cesium cadmium tin bromide Cs<sub>2</sub>CdSnBr<sub>6</sub> (Fm-3m, no. 225) by r2SCAN+rVV10 shifted to the HSE06 gap → direct contribution to the absorption coefficient at 589 nm 0.00 per μm, maximum theoretical PV efficiency for a 0.5-micrometer-thick absorber (direct absorption only) 5.4 %
yttrium iridium boride Y<sub>2</sub>Ir<sub>5</sub>B<sub>2</sub> (R-3m, no. 166) by DFT (r2SCAN) → stiffness matrix element C<sub>11</sub> 394 GPa, stiffness matrix element C<sub>12</sub> 135 GPa, stiffness matrix element C<sub>13</sub> 157 GPa, stiffness matrix element C<sub>33</sub> 393 GPa, stiffness matrix element C<sub>44</sub> 77.4 GPa, stiffness matrix element C<sub>14</sub> 2.2 GPa
Ti3Ni4Sb4 (I-42m) by DFT (r2SCAN) → convex hull distance ΔE<sub>hull</sub> 0.0 meV per atom, cohesive energy per atom 4.52 eV per atom, density ρ 7.16 g/cc, SOC-corrected formation energy -0.626 eV per atom
strontium cobalt palladium oxide Sr<sub>2</sub>CoPdO<sub>6</sub> (P-1, no. 2) by r2SCAN+U → stiffness matrix element C<sub>24</sub> 14.1 GPa, stiffness matrix element C<sub>25</sub> 1.7 GPa, stiffness matrix element C<sub>26</sub> 0.6 GPa, stiffness matrix element C<sub>34</sub> 12.9 GPa, stiffness matrix element C<sub>35</sub> -1.8 GPa, stiffness matrix element C<sub>36</sub> -5.0 GPa
BaPuO3 (Pnma) by DFT (r2SCAN) → convex hull distance ΔE<sub>hull</sub> 0.0 meV per atom, cohesive energy per atom 6.10 eV per atom, density ρ 8.47 g/cc, SOC-corrected formation energy -3.372 eV per atom; vs lab value: formation enthalpy = -1661 kJ/mol (a second-law value, by Knudsen-cell mass spectrometry); BaPuO3 (cubic, Pm-3m): density = 8.52 g/cm³
half-Heusler GdPtSb by DFT (r2SCAN) → compression modulus 105 GPa
MgZn2-type CsNa<sub>2</sub> by DFT (r2SCAN) → optical dielectric constant (real part, 633 nm) -4.9, ε<sub>2</sub> at 633 nm 2.0
Ruddlesden-Popper Ba<sub>2</sub>SnO<sub>4</sub> (I4/mmm, no. 139), O self-interstitial by r2SCAN with HSE06 band edges (remark: further charges may be stable) → emission linewidth at 300 K for hole capture by the -2 charge state 0.55 eV